We ran PBE0@PBE on GaAs (-1.5% uniaxial strain along [110], other dimensions held) and found that its calculated minimum direct energy gap is 1.967 eV. When unstrained GaAs (zincblende, F-43m) is measured, the band gap is 1.4 eV.

We ran DFT (r2SCAN) on cubic BN (at 4 GPa) and found that its calculated minimum direct energy gap is 9.583 eV. When BN (hexagonal layered, P63/mmc) is measured, the smallest direct gap is 6.36 eV (film, 300 K, photocurrent excitation spectroscopy).

When orthorhombic ordered Ge1.5Si1.5N4 (Imm2) (-1.5% uniaxial strain along [100]) is calculated with r2SCAN+D3(BJ), the calculated minimum direct energy gap is 2.654 eV.

We ran HSEsol on cubic BeTe (F-43m) (+3.6% biaxial strain in the (110) plane) and found that its calculated minimum direct energy gap is 3.691 eV. Experiment gives unstrained BeTe (F-43m) a smallest direct gap of 4.1 eV (298 K).

When α-CaF2 (at 16 GPa) is calculated with GW (G₀W₀@PBE), the calculated minimum direct energy gap is 11.79 eV. Measurements on CaF2 (Fm-3m) at ambient pressure find a smallest direct gap of 12.1 eV (far-UV reflectance).

We ran LAK on tetragonal ScSbO4 (I-4) and found that its calculated minimum direct energy gap is 4.223 eV.

When rhombohedral TiSiC2 (R3m) is calculated with DFT-PBE, the calculated minimum direct energy gap is 1.387 eV.

We ran HSE06@PBE on an isolated sheet of Sn3CaO4 (+1% biaxial strain in its plane) and found that its calculated minimum direct energy gap is 2.730 eV.